Computed values

We ran PBEsol on PbVS3 (Cmc21) and found that its volume is 22.5 Å³ per atom.
When orthorhombic tridymite (SiO2) (C2221) (at 1.5 GPa) is calculated with MACE-MPA-0 (machine-learned potential), the volume is 14.8 Å³ per atom. When SiO2 (C2221) at ambient pressure is measured, the volume is 15.08 Å³/atom (diffraction).
When VMoPd3 (C2/m) is calculated with r2SCAN, the volume is 14.8 Å³ per atom.
We ran r2SCAN on Zr9Au4C6 (R-3m) and found that its volume is 15.9 Å³ per atom.
When Fe$_{2}$HfSe$_{4}$ (P-3m1, No. 164) is calculated with r2SCAN+rVV10, the volume is 23.1 Å³ per atom.
When Al4GaNP4 (Imm2) (-2% uniaxial strain along [001]) is calculated with PET-OMat-S (machine-learned potential), the volume is 18.5 Å³ per atom.
When C18H18Cl2O (P-1) is calculated with r2SCAN+rVV10, the volume is 9.5 Å³ per atom.
When O$_{10}$PaPu$_{4}$ (I4/m, No. 87) is calculated with r2SCAN+U, the volume is 13.3 Å³ per atom.